I-copper tungsten selenide, mobile electrons; HSE06 + spin-orbit coupling; absolute Seebeck coefficient S(T = 900 K) at doping level N = 1e+18 cm⁻³ -810 μV K⁻¹; absolute Seebeck coefficient S(T = 900 K) at doping level N = 1e+19 cm⁻³ -612 μV K⁻¹; absolute Seebeck coefficient S(T = 900 K) at doping level N = 1e+20 cm⁻³ -414 μV K⁻¹; absolute Seebeck coefficient S(T = 900 K) at doping level N = 1e+21 cm⁻³ -221 μV K⁻¹
MgCo2Ge in Fm-3m; r²SCAN + spin-orbit coupling; Co orbital moment for magnetization along the a axis 0.042 μB
BiC$_2$O$_6$Sr in C2/c, #15; r2SCAN; imaginary part of the interband dielectric function at 3 eV 0.21; imaginary part of the interband dielectric function at 5 eV 1.1
Pu$_2$Te$_6$Tl$_3$Y in C2/m, #12; r²SCAN+rVV10; E$_{hull}$ 0.0 meV atom⁻¹; cohesive energy (E$_{coh}$) 3.93 eV per atom; theoretical density 7.72 g/cm³; formation energy per atom including spin-orbit coupling -1.060 eV per atom
Ba$_3$S$_6$Sc$_2$ in I4/mmm, #139; r²SCAN+rVV10 and r²SCAN; average LO phonon energy 32 meV
AmBr$_6$Cs$_2$K in Fm-3m, #225; r²SCAN+rVV10; electron band mass 8.10 mₑ
Nb$_3$O$_8$ in Pmma, #51; r2SCAN; theoretical density 4.55 g/cm³
AsGaSZn in R3m, #160, +0.8% equibiaxial strain in (0001); MS0; theoretical direct band gap 1.324 eV
Rb2KUBr6 in C2/m; r²SCAN+U shifted to the HSE06 gap; refractive index along the b axis at 589 nm 1.73; principal refractive index at 589 nm (axis inclined 50° to c) 1.73; index of refraction at 16° to the a-axis for a wavelength of 589 nm 1.74
Sb$_3$Sc$_4$Se in Cmmm, #65; r2SCAN; resistivity temperature coefficient α at room temperature 0.37 % per K; resistivity ρ at T = 77 K 3.0 uOhm cm; 8 nm wire resistivity at room temperature along the best of three axes 38 uOhm cm; current-weighted electron mean free path at room temperature 12 nm; Drude relaxation time at room temperature 18 fs; electronic contribution to the thermal conductivity at room temperature (Wiedemann–Franz law) 33 W/(m K)
Cu3(PO4)2 in P21/c; r²SCAN+U; maximum spin moment within an atomic sphere 0.75 μB; avg. spin splitting (VBM − 1 eV to VBM) 0.021 eV; mean spin-splitting energy over the first 1 eV of the unoccupied bands 0.014 eV; min E(other magnetic orders) − min E(altermagnetic orders) 0.3 meV per magnetic atom; vs experiment: Cu3(PO4)2 (P-1): ordered moment 0.68 μB (for Cu)
Ba$_2$OSe in Pmn2$_1$, #31; r²SCAN+rVV10; modulus of rigidity 19.5 GPa; Young's modulus 51.6 GPa; ν 0.32; theoretical density 5.38 g/cm³; bulk modulus −V(∂P/∂V) 48.6 GPa; elastic anisotropy (universal index) 0.30
FeH$_2$I$_5$ in P2$_1$/m, #11; r²SCAN+U+rVV10; average spin moment m$_s$ per Fe site including the moments it induces 5 μB
CaCu in R-3m, #166; PBEsol; density of states within about 0.2 eV of the Fermi energy 0.593 states/eV per atom; unscreened plasma frequency along c 4.530 eV; direction-averaged ρλ 13.60 10⁻¹⁶ Ω m²; ρλ figure of merit for basal-plane transport 12.86 10⁻¹⁶ Ω m²; (ρλ)_c 15.39 10⁻¹⁶ Ω m²
C$_5$H$_8$Se$_3$ in C2/c, #15; revM06; theoretical energy band gap 4.29 eV
Nb$_3$S$_6$Sn in P6$_3$22, #182; HSE06 + spin-orbit coupling; undoped electrical conductivity over relaxation time along the a axis at room temperature 180 ×10¹⁸ per Ω m s; undoped electrical conductivity over relaxation time along the a axis at 600 K 180 ×10¹⁸ per Ω m s; undoped electrical conductivity over relaxation time along the a axis at 900 K 170 ×10¹⁸ per Ω m s; intrinsic c-axis conductivity per unit relaxation time (σ$_c$/τ) at room temperature 8.2 ×10¹⁸ per Ω m s; intrinsic c-axis conductivity per unit relaxation time (σ$_c$/τ) at T = 600 K 8.0 ×10¹⁸ per Ω m s; intrinsic c-axis conductivity per unit relaxation time (σ$_c$/τ) at T = 900 K 7.9 ×10¹⁸ per Ω m s